According to PBE+D3(BJ), a sheet of 1T-SnSe2 (P-3m1) (2 layers) has a cleaving energy of 0.37 J m⁻².

According to DFT (PBEsol), perovskite MgKF3 (Pm-3m, no. 221) ((001)-plane biaxial strain: +0.8%) (remark: without LO-TO splitting) has a maximum zone-center phonon frequency (no LO-TO splitting) of 485 cm⁻¹. As measured, MgKF3 (Pm-3m) has a highest zone-centre phonon of 457 cm⁻¹ (at room temperature, by far-infrared reflectivity, on a single crystal).

At the r2SCAN+D4 level, C5H10PN (Cm) shows a density of 1.12 g/cm^3 and an energy relative to competing phases of 164 meV per atom.

According to rSCAN, La2Ir2Ga3Sb3 (Cm) (remark: doubtful: it includes the strain energy of another functional's geometry) has a formation enthalpy of -0.72 eV per atom.

According to vdW-DF, orthorhombic gold copper cadmium silicide AuCuCd2Si2 (F222, no. 22) has a N(E) within ~0.2 eV of E_F of 0.381 states/eV per atom.

At the HSE06 hybrid DFT level, CdSb (Pbca) shows a theoretical minimum direct band gap of 0.81 eV.

At the r2SCAN meta-GGA level, cubic nickel germanide NiGe2 (Fm-3m, no. 225) shows a formation enthalpy of -0.11 eV per atom.

According to r2SCAN+SOC, L10 AuCu (P4/mmm) has a theoretical band gap E_g of 0.00 eV.

At the GW (G0W0@PBE) level, trigonal aluminum gallium nitride Al2GaN3 (P-3m1, no. 164) shows a theoretical minimum direct band gap of 5.189 eV. In the lab, Al2GaN3 (alloy, P63mc) shows a band gap of 4.87 eV (film, optical transmittance and reflectance).

At the GLLB-SC level, orthorhombic strontium iridium hydride SrIrH7 (P212121, no. 19) shows a theoretical GLLB-SC band gap of 5.31 eV.

At the PET-MAD-S 1.6+D3(BJ) (machine-learned potential) level, a freestanding sheet of monoclinic Bi3SbTe6 (Cm, no. 8) (number of layers: 3) shows a cleaving energy of 0.34 J m⁻².

At the r2SCAN meta-GGA level, tetragonal sodium magnesium germanide NaMgGe (P4/nmm, no. 129) shows a free-carrier plasma energy averaged over all directions of 3.884 eV, an intraband plasma frequency ω_p (E ∥ ab) of 4.538 eV, a c-axis unscreened plasma energy of 2.016 eV, a product of resistivity and electron mean free path, averaged over directions of 19.07 10⁻¹⁶ Ω m², a ρλ perpendicular to the c-axis of 14.55 10⁻¹⁶ Ω m² and a ρλ along the c-axis of 50.38 10⁻¹⁶ Ω m².